KTlZrTe₃ (P2₁/m) by r2SCAN+rVV10 => calculated minimum vertical gap between the valence and conduction bands 0.68 eV, calculated energy gap including spin-orbit interaction 0.37 eV
SrAgAsO4 (Cmcm), interstitial H by hybrid DFT (HSE06) (remark: further charges may be stable) => transition level ε(+1/-1) measured from the VBM 3.04 eV, transition level ε(+1/-1) measured down from the CBM 0.08 eV
Y₂MgAu₃Ga₄ (P-4m2) by DFT (r2SCAN) => density of states at the Fermi energy including spin-orbit interaction 0.41 per eV per atom
MgV₂O₂F₆ (P1) by r2SCAN+U => Vzz(Mg) -1.03 ×10²¹ V/m², electric field gradient asymmetry η at the magnesium nucleus 0.38, abs(CQ) for Mg 4.95 MHz, Mg NQR frequency ν_NQR (highest line) 1.45 MHz
GdAu (Pm-3m) by DFT (r2SCAN) => reflectance (λ = 450 nm) 32 %, reflectance (λ = 550 nm) 55 %, reflectance (λ = 633 nm) 53 %, reflectance (λ = 650 nm) 55 %
GaAl₂PAs₂ (P3m1), at 4 GPa by DFT-PBEsol (remark: without LO-TO splitting) => highest phonon wavenumber at q = 0 (without LO–TO splitting) 445 cm^-1
hexagonal BN, -2.4% biaxial strain in the (0001) plane by r2SCAN+rVV10 => calculated lowest direct bandgap 5.370 eV [expt.: BN (hexagonal (layered), P63/mmc): smallest direct gap 6.42 eV (film, 300 K, photocurrent excitation spectroscopy)]
rock-salt SrO (Fm-3m) by DFT (r2SCAN) => O 2p orbital occupancy per atom 5.4, band center ε_2p − E_VBM of occupied O states -0.75 eV
PuF5 (I4/m) by r2SCAN+rVV10 shifted to the HSE06 gap => refractive index at 589 nm (E ⊥ c) 1.74, n (E ∥ c, λ = 589 nm) 1.56
C₁₅H₁₀BBrF₂N₂ (P-1) by r2SCAN+rVV10 shifted to the HSE06 gap => calculated absorption edge offset above Eg 0.00 eV, lowest photon energy with direct absorption coefficient α_dir ≥ 10 μm⁻¹ 2.32 eV, direct contribution to the absorption coefficient at 589 nm 0.00 per μm, ideal solar conversion efficiency of a 0.5 micron thick PV cell without phonon-assisted absorption 17.1 %
amorphous Hf88Y12 oxide by r2SCAN+rVV10 (remark: a learned potential made the glass) => mass density ρm 8.997 g/cm3, tensile modulus 146.780 GPa, average cation coordination number 6.451, average bond length d_avg 2.129 angstrom, energy of formation ΔEf -3.749 eV per atom
GdYSe2F2 (P4mm) by DFT (r2SCAN) => E(VB) − E(VB−1) in the spin channel of the valence-band maximum 0.00 eV